First-principles data

Crystal & Space group & System & Theory & Remark & Result & expt. \\
\hline
Nb3VCrN5 & R3m & - & DFT (r2SCAN) & - & electronic density of states near the Fermi level (within about 0.2 eV) 0.432 states/eV per atom; spin polarization around the Fermi energy 22.26 %; max. atomic spin moment m$_s$ 2.499 μB & - \\
LiZnPO4 & Pna21 & at 600 K & DFT (r2SCAN) & - & frequency ω at which the normalized cumulative κ$_L$ of 100 nm grains reaches 50% 58 1/cm; frequency ω at which the normalized cumulative κ$_L$ of 100 nm grains reaches 90% 102 1/cm & - \\
Tl$_2$AgSb & Amm2 & - & PET-MAD-S 1.6 (machine-learned potential) & without LO-TO splitting & maximum zone-center phonon frequency (no LO-TO splitting) 168 1/cm & - \\
NiS(10$\bar{1}$1)/Ti$_3$Al(10$\bar{1}$0) & - & - & r2SCAN+rVV10 & - & minimum interfacial distance 2.29 angstrom & - \\
CaAg$_5$Sn$_2$ & Immm & - & DFT (r2SCAN) & - & Ca 3d partial density of states at the Fermi level per eV per Ca atom 0.36; Ag 4d partial density of states at the Fermi level per eV per Ag atom 0.058; Sn 5s partial density of states at the Fermi level per eV per Sn atom 0.043; Sn 5p partial density of states at the Fermi level per eV per Sn atom 0.73 & - \\
Zr$_3$O & P$\bar{3}$1c & - & DFT (PBEsol) & - & volume 17.5 Å³/atom & Zr3O (R-3c): volume = 17.83 Å³/atom (diffraction) \\
Na$_2$Si$_2$S$_5$ & Cmcm & - & DFT (r2SCAN) & - & density-of-states mass of conduction electrons 1.3 m_0; effective conduction band density of states (300 K) 3.8e+19 cm^-3; energy offset of the second conduction band from the first 0.06 eV; m$_h$ 2.3 m_0; density of states effective mass of holes 8.7 m_0; N$_v$ at 300 K 6.4e+20 cm^-3 & - \\
Mn$_3$SnBr$_8$ & R$\bar{3}$m & - & r2SCAN+U+rVV10 shifted to the HSE06 gap & - & photon energy at which the direct absorption coefficient reaches 1 μm⁻¹ 3.79 eV; calculated absorption onset relative to the band gap 0.36 eV; photon energy at which the direct absorption coefficient reaches 10 μm⁻¹ 4.15 eV; 589 nm absorption coefficient due to k-conserving transitions 0.00 per μm; ideal PCE at 0.5 μm absorber thickness (direct transitions only) 0.3 % & - \\